DFT results

Q: What does r2SCAN give for Y7In2CN4 (P-3m1)?
A: The volume per atom is 18.8 Å³/atom.

Q: What does HSE06 give for Ge1 Mn4 Os1 (No. 65) (remark: doubtful)?
A: The volume per atom is 15.8 Å³/atom.

Q: What does HSE06 give for Al1 Mo1 Pt1 (No. 65)?
A: The volume per atom is 15.1 Å³/atom.

Task: estimate the rVV10 result for Hf1 Nb2 S8 Ta1 (No. 12) ((100)-plane biaxial strain: +3%).
Answer: volume per atom 21.4 Å³/atom

Task: estimate the r2SCAN result for Sc4BBrCl4 (C2/m).
Answer: volume per atom 21.5 Å³/atom

Q: What does r2SCAN+rVV10 give for Hf1 Pt2 S8 Sn1 (No. 12)?
A: The volume per atom is 20.9 Å³/atom.

Q: What does PET-OMat-S (machine-learned potential) give for WNi3 (P4/mmm)?
A: The volume per atom is 12.1 Å³/atom.

Task: estimate the HISS result for C1 Ge6 Si1 (No. 160) (uniaxial [0001] strain of -1%).
Answer: volume per atom 19.2 Å³/atom

Q: What does rigid-ion Morse (force field) give for Sr4Zr3O10 (I4/mmm) (+1% uniaxial strain along [100])?
A: The volume per atom is 15.1 Å³/atom.

Task: estimate the r2SCAN result for chalcopyrite AgAlTe2.
Answer: volume per atom 30.7 Å³/atom
As measured, it has a volume of 29.31 Å³/atom (diffraction).

Q: What does r2SCAN give for La3 Ru2 Si4 (No. 12)?
A: The volume per atom is 21.4 Å³/atom.

Q: What does PBEsol give for Cs1 Ga1 H1 Sb1 (No. 156)?
A: The volume per atom is 27.3 Å³/atom.

Task: estimate the LAK result for Cl2 Pb1 (No. 11).
Answer: volume per atom 30.7 Å³/atom
Measurements on Cl2 Pb1 (Pnma) find a volume of 25.91 Å³/atom (diffraction).

Q: What does r2SCAN give for Am1 Ba1 La1 O5 Zn1 (No. 69)?
A: The volume per atom is 14.9 Å³/atom.

Q: What does HSE06 give for zinc blende CdSe?
A: The volume per atom is 29.0 Å³/atom.
In the lab, CdSe (P63mc) shows a volume of 28.05 Å³/atom (diffraction).

Q: What does r2SCAN give for B1 S1 (No. 148)?
A: The volume per atom is 14.4 Å³/atom.

Task: estimate the r2SCAN result for Cu6 In2 Mg1 Sc3 (No. 71).
Answer: volume per atom 16.1 Å³/atom

Q: What does r2SCAN give for SnSe2 (C2/c)?
A: The volume per atom is 33.0 Å³/atom.
In the lab, SnSe2 (P-3m1) shows a volume of 25.74 Å³/atom (diffraction).

Task: estimate the r2SCAN result for Ge6 Ir4 Y1 (No. 121).
Answer: volume per atom 17.8 Å³/atom

Q: What does rev-vdW-DF2 give for ordered Hf0.75Ti0.25Se2 (No. 166)?
A: The volume per atom is 24.8 Å³/atom.

Q: What does r2SCAN give for Dy1 Ge2 Ni2 (No. 139)?
A: The volume per atom is 15.8 Å³/atom.

Q: What does r2SCAN+SOC give for ordered W0.75Mo0.25 (No. 129)?
A: The volume per atom is 15.8 Å³/atom.

Task: estimate the N12 result for Cu4 Pd1 Sr1 (No. 187) ((0001)-plane biaxial strain: +1.5%).
Answer: volume per atom 16.5 Å³/atom

Task: estimate the r2SCAN result for spinel MgIn2O4 (Fd-3m).
Answer: volume per atom 12.8 Å³/atom